| crystal | space group | theory | remark | result | experimental value |
|---|---|---|---|---|---|
| C₂₄H₂₀N₆O₂ | P1̄ | DFT-HSE06 | - | computed minimum direct energy gap 2.75 eV; computed Eg (with SOC) 2.74 eV | - |
| Fr₂NaCeI₆ | Fm3̄m | DFT-HSE06 | - | computed minimum direct energy gap 4.21 eV | - |
| C₅H₁₅B₁₀IO₂ | P1̄ | DFT-HSE06 | - | computed minimum direct energy gap 4.96 eV; computed Eg (with SOC) 4.70 eV; computed min. direct gap (incl. SOC) 4.72 eV | - |
| LaAg₃SnO₅ | P2₁/c | r2SCAN+rVV10 | - | computed minimum direct energy gap 1.23 eV | - |
| KLaTe₂ | R3̄m | HSEsol | - | computed minimum direct energy gap 2.74 eV; theoretical density 4.74 g/cm3; E_hull (compound itself excluded from the hull) -70 meV atom⁻¹ | - |
| Rb₃Ir₂H₉ | P6₃/mmc | DFT-HSE06 | - | computed minimum direct energy gap 3.57 eV | - |
| MgFe₄(PO₄)₄ | P1̄ | r2SCAN+U | - | computed minimum direct energy gap 0.76 eV | - |
| Rb₃CeSm₃S₈ | R3̄m | DFT-HSE06 | 4f levels left out | computed minimum direct energy gap 2.59 eV | - |
| PbBi(OH)Te2·2H2O | Cm | DFT-HSE06 | - | computed minimum direct energy gap 1.93 eV | - |
| Cs2CaNb2O7 | I4/mmm | DFT-HSE06 | - | computed minimum direct energy gap 3.57 eV; computed Eg (with SOC) 2.89 eV | - |
| ZrSeS | P3m1 | DFT-r2SCAN | - | computed minimum direct energy gap 1.57 eV | - |
| SrGeF6 | R-3m | DFT-r2SCAN | - | computed minimum direct energy gap 6.84 eV | - |
| CuAlSeS | I2₁2₁2₁ | DFT-HSE06 | - | computed minimum direct energy gap 2.64 eV; computed Eg (with SOC) 2.62 eV; theoretical density 4.13 g/cm3; E_hull (compound itself excluded from the hull) 9 meV atom⁻¹ | - |
| Y₂AlF₉ | P3̄m1 | DFT-HSE06 | - | computed minimum direct energy gap 9.48 eV; computed Eg (with SOC) 9.36 eV | - |
| Ni3O4 | Cmmm | DFT-r2SCAN | - | computed minimum direct energy gap 0.74 eV | - |
| Ca₃PdSb₂ | Pnma | DFT-HSE06 | - | computed minimum direct energy gap 0.68 eV; computed Eg (with SOC) 0.58 eV; computed min. direct gap (incl. SOC) 0.66 eV | - |
| In3GaP4 | Pmn21 | DFT-HSE06 | - | computed minimum direct energy gap 1.67 eV; computed Eg (with SOC) 1.64 eV; theoretical density 4.61 g/cm3; E_hull (compound itself excluded from the hull) 14 meV atom⁻¹ | In0.75Ga0.25P (P63mc): band gap = 1.6 eV (nanostructure, 10 K, photoluminescence assigned to band-to-band emission) |
| BaPd₃O₄ | Pm3̄n | DFT-HSE06 | - | computed minimum direct energy gap 0.27 eV; computed Eg (with SOC) 0.20 eV; computed min. direct gap (incl. SOC) 0.20 eV | - |
| La2SnO5 | Pbam | DFT-HSE06 | - | computed minimum direct energy gap 3.81 eV; computed Eg (with SOC) 3.77 eV; computed min. direct gap (incl. SOC) 3.81 eV | - |
| Na₂CuFeO₄ | P2/m | DFT-HSE06 | - | computed minimum direct energy gap 1.88 eV | - |
| SiC | Ima2 | DFT-HSE06 | - | computed minimum direct energy gap 2.65 eV; theoretical density 3.21 g/cm3; E_hull (compound itself excluded from the hull) 75 meV atom⁻¹ | SiC (3C, F-43m): smallest direct gap = 6.0 eV (298 K); SiC (phase not stated): density = 3.2 g/cm³ (fibre) |
| BaSc(AsO₄)₂ | C2/m | DFT-r2SCAN | - | computed minimum direct energy gap 1.50 eV | - |
| NdBN₂ | P2₁ | DFT-HSE06 | 4f levels left out | computed minimum direct energy gap 2.84 eV | - |
| Y2GeO4(CO3) | P-1 | DFT-HSE06 | - | computed minimum direct energy gap 6.24 eV; computed Eg (with SOC) 6.24 eV | - |
| RuAsP | P2/m | DFT-HSE06 | - | computed minimum direct energy gap 1.51 eV; computed Eg (with SOC) 0.69 eV | RuAsP (phase not stated): band gap = 0.8 eV |
| BaSrAm₂O₆ | P2₁/m | DFT-HSE06 | - | computed minimum direct energy gap 2.69 eV | - |
| C₁₀H₁₄Cl₂MnN₂O₂ | P1̄ | DFT-HSE06 | - | computed minimum direct energy gap 3.86 eV | - |
| NaBeInCl₄ | P2₁/m | r2SCAN+rVV10 | - | computed minimum direct energy gap 4.27 eV | - |
| K2Na2P2S6 | C2/m | DFT-HSE06 | - | computed minimum direct energy gap 4.36 eV; computed Eg (with SOC) 4.11 eV | - |
| Ba₇In₂Se₆F₈ | C2/m | DFT-r2SCAN | - | computed minimum direct energy gap 1.70 eV | - |
| cryolite (sodium aluminum fluoride) | - | BLYP | - | computed minimum direct energy gap 6.72 eV | - |
| Ba₂BiScTi₂O₉ | Cmmm | DFT-r2SCAN | - | computed minimum direct energy gap 2.80 eV; computed Eg (with SOC) 1.95 eV | - |